{"formula": "Ni₂HfGa", "sg": "Fm3̄m", "xc": "r2SCAN", "incompressibility [GPa]": 176}
{"formula": "Ga-I", "xc": "PBEsol", "incompressibility [GPa]": 61, "expt.": "bulk modulus 56.9 GPa (α)"}
{"formula": "ordered AlP₀.₂₅As₀.₇₅", "sg": "R3m", "xc": "PET-OMat-S (machine-learned potential)", "incompressibility [GPa]": 71}
{"formula": "fluorite-type NiSi₂", "xc": "PET-OMAD-S (machine-learned potential)", "incompressibility [GPa]": 156}
{"formula": "beta-TeO₃", "xc": "PBE", "incompressibility [GPa]": 91}
{"formula": "InGa₂PAs₂", "sg": "I4̄m2", "xc": "PET-OMat-S (machine-learned potential)", "incompressibility [GPa]": 60}
{"formula": "rock-salt RbF", "sg": "Fm-3m", "xc": "LDA", "incompressibility [GPa]": 39, "expt.": "bulk modulus 28 GPa (adiabatic)"}
{"formula": "Mg₈Pb₃Ge", "sg": "Pm3̄m", "xc": "PBEsol", "incompressibility [GPa]": 42}
{"formula": "ordered Hf₀.₅Ti₀.₅S", "sg": "P6̄m2", "xc": "r2SCAN", "incompressibility [GPa]": 152}
{"formula": "ReAuP4", "sg": "C2/m", "case": "no spin", "xc": "r2SCAN", "incompressibility [GPa]": 142}
{"formula": "TaZr₂TiN₄", "sg": "P4/mmm", "xc": "r2SCAN", "incompressibility [GPa]": 289}
{"formula": "Lu₃PbB", "sg": "Pm3̄m", "xc": "r2SCAN", "incompressibility [GPa]": 74}
{"formula": "RhIrAgCu", "sg": "P3m1", "xc": "r2SCAN", "incompressibility [GPa]": 201}
{"formula": "wurtzite CdS", "sg": "P63mc", "xc": "Stillinger-Weber (force field)", "incompressibility [GPa]": 61, "expt.": "bulk modulus 62 GPa (wurtzite, 298 K)"}
{"formula": "ZrGe₂", "sg": "Cmcm", "xc": "PBE", "incompressibility [GPa]": 109}
{"formula": "cassiterite (SnO₂)", "xc": "PBEsol", "incompressibility [GPa]": 192, "expt.": "bulk modulus 218 GPa (rutile, K' fixed at 7)"}
{"formula": "ScInAlN₃", "sg": "P3m1", "xc": "LDA", "incompressibility [GPa]": 227}
{"formula": "LaVO₄", "sg": "Cmcm", "xc": "r2SCAN", "incompressibility [GPa]": 93, "expt.": "LaVO4 (P21/c): bulk modulus 99 GPa (equation of state)"}
{"formula": "Si₂N₂O", "sg": "Cmc2₁", "case": "at 4 gigapascals", "xc": "PBEsol", "incompressibility [GPa]": 107}
{"formula": "clausthalite (PbSe)", "xc": "GFN1-xTB (tight binding)", "incompressibility [GPa]": 97, "expt.": "bulk modulus 47.7 GPa (cubic, from single-crystal elastic constants)"}
{"formula": "wurtzite ZnS", "case": "initially wurtzite", "xc": "PBEsol", "incompressibility [GPa]": 79, "expt.": "bulk modulus 76 GPa (single crystal)"}
{"formula": "GaSb", "case": "at 1 gigapascals", "xc": "PBEsol", "incompressibility [GPa]": 56, "expt.": "GaSb (F-43m) at ambient pressure: bulk modulus 57 GPa"}
{"formula": "TiMo₂", "sg": "I4/mmm", "xc": "PET-OMat-S (machine-learned potential)", "incompressibility [GPa]": 189}
{"formula": "CdO", "sg": "Fm-3m", "xc": "PBEsol", "incompressibility [GPa]": 146, "expt.": "bulk modulus 147 GPa (powder, high-pressure X-ray diffraction)"}
{"formula": "NbMo₃", "sg": "Cmmm", "xc": "PET-MAD-S 1.6 (machine-learned potential)", "incompressibility [GPa]": 165}
{"formula": "In₂GaP₃", "sg": "I4̄m2", "xc": "PBEsol", "incompressibility [GPa]": 72}
{"formula": "FeNiAs2", "sg": "Pmc21", "case": "no spin", "xc": "r2SCAN", "incompressibility [GPa]": 157}
{"formula": "YbFeB4", "sg": "Cmmm", "xc": "r2SCAN", "incompressibility [GPa]": 192}
{"formula": "PdIn", "sg": "Pm3̄m", "xc": "PBEsol", "incompressibility [GPa]": 137}
{"formula": "rock-salt LiI", "xc": "PBE", "incompressibility [GPa]": 20, "expt.": "bulk modulus 17.2 GPa (rock-salt)"}
{"formula": "TaWMoRu", "sg": "F4̄3m", "xc": "PBEsol", "incompressibility [GPa]": 288}
{"formula": "Cu₃Ir", "sg": "Pm3̄m", "xc": "PET-MAD-S 1.6 (machine-learned potential)", "incompressibility [GPa]": 191}